Computed values

Compound	Space group	System	measured	Theory	Remark	Result
Ba₃Te₂	#166	-	-	HSE	-	theoretical band gap 0.0 eV
Na	#229	-	C44 = 4.19 GPa (single crystal, 299 K, low reliability)	vdW-DF3-opt2	-	elastic constant C33 9.0 GPa; elastic constant C44 6.2 GPa; elastic constant C66 6.2 GPa
BiScB₂O₆	#148	Sn_Bi	-	DD-RSH-CAM	-	transition level above valence band (+1/-1) 3.43 eV; transition level below conduction band (+1/-1) 2.93 eV
Ni₂Pd₂Ag₄Fe₁₁Mn	#107	-	-	GGA-PBEsol	-	energy of formation 0.2 eV per atom
Bi₂LaNa₃S₆	#12	-	-	r²SCAN	-	bulk over shear modulus 1.65; longitudinal sound speed 4.11 km/s; transverse sound speed 2.38 km/s; mean sound speed 2.64 km/s; Debye temperature 271 K; minimum lattice thermal conductivity 0.59 W/(m K)
BaCu2SiS4	I222	-	-	r²SCAN+rVV10	-	theoretical band gap 1.2 eV
Hf8C3N3S2	P-3m1	neutral C-on-S antisite, 48-atom cell, from the pure elements	-	PET-OMAD-S (machine-learned potential)	-	defect formation energy 2.3 eV
BaSeF	C2/m	-	-	r²SCAN+rVV10	-	elastic constant (C11) 82.6 GPa; elastic constant (C12) 29.3 GPa; elastic constant (C13) 38.2 GPa; elastic constant (C22) 92.2 GPa; elastic constant (C23) 33.3 GPa; elastic constant (C33) 55.7 GPa
LaHoPdTe3	P21/m	-	-	r²SCAN+rVV10	-	quadrupole coupling size (Pd) 18.5 MHz; highest NQR line (Pd) 5.16 MHz
AuCd-type PtMo	-	-	-	r²SCAN	-	energy of formation -0.3 eV per atom
MoSc₂Si₅	#107	-	-	GGA-PBEsol	-	energy of formation -0.4 eV per atom
CrIn₂LiF₆	#225	-	-	r²SCAN with spin–orbit coupling	-	orbital moments (spins along a, Cr) -0.026 μB
Au₂Pd₆Re	#12	under biaxial strain of -0.5% in the (010) plane	-	GGA-PBEsol	-	theoretical band gap 0.0 eV
InNi₄U	#216	-	-	r²SCAN	-	mean Bader basin volume (U) 18.8 Å³; mean Bader basin volume (Ni) 12.6 Å³; mean Bader basin volume (In) 16.6 Å³
Fe₁₇Th₂H₃	#166	-	-	r²SCAN with spin–orbit coupling	-	magnetic anisotropy constant 6.80 MJ/m³; magnetic anisotropy energy 0.68 meV per magnetic atom; magnetic anisotropy field 9.6 T; magnetic hardness parameter 1.64; bound on the energy product 630 kJ/m³; spin magnetisation 1.78 T
Al₂IrCa	#62	-	-	r²SCAN	-	reflectance (450 nm) 44 %; reflectance (550 nm) 48 %; reflectance (633 nm) 49 %; reflectance (650 nm) 50 %
SrTe	P63/mmc	(10-10) surface, 4.0 Å film	bulk SrTe (Fm-3m): smallest direct gap = 3.6 eV (optical spectroscopy)	evGW0@PBEsol	-	theoretical band gap 4.1 eV
BaZnO2	P3121	Ba on Zn's site	-	r²SCAN with HSE06 band edges	-	unpaired electrons (charge +1) 1; unpaired electrons (charge 0) 0.00
NiCaGe	#129	-	-	r²SCAN	-	states at the Fermi level per eV per atom of its element (Ca 3d) 0.47; states at the Fermi level per eV per atom of its element (Ni 3d) 0.85; states at the Fermi level per eV per atom of its element (Ge 4s) 0.025; states at the Fermi level per eV per atom of its element (Ge 4p) 0.58
Pt₂W	#71	-	-	r²SCAN	-	bulk modulus 316 GPa
amorphous Sc0.9La0.1O0.91N0.39 on GaN	-	-	-	r²SCAN with hybrid band edges	a learned potential made the glass; this method failed a lab check: barrier for electrons	electron barrier 1.074 eV
Sn₂Mn₂Y	#139	in the unit cell of YMn₂Ge₂	-	PET-OMat-S (machine-learned potential)	-	lowest optical phonon at the zone centre (negative if imaginary) 66.51 cm⁻¹
VBaTeO₆	#163	temp. 300 K	-	r²SCAN	-	frequency below which heat is carried in 100 nm grains (50%) 62 cm-1; frequency below which heat is carried in 100 nm grains (90%) 202 cm-1
(0 1 0) GaIn₂Sc₂N₅ surface	#71	film thickness 6.8 Å	-	HSE	-	theoretical band gap 1.6 eV